We ran r²SCAN on LaPtSbO6 (P312, no. 149) and found that its Pugh's ductility index (B/G) is 2.78, its longitudinal acoustic velocity is 5.52 km s⁻¹, its shear wave velocity is 2.72 km s⁻¹, its average elastic wave velocity v_m is 3.05 km s⁻¹, its Debye characteristic temperature is 378 K and its minimum lattice contribution to the thermal conductivity is 1.1 W/(m·K).

When (NH4)2B12H12 (Fm-3, no. 202) is calculated with r2SCAN+rVV10, the atomic volume is 9 Å³ per atom. As measured, it has a volume of 9.46 Å³/atom (diffraction).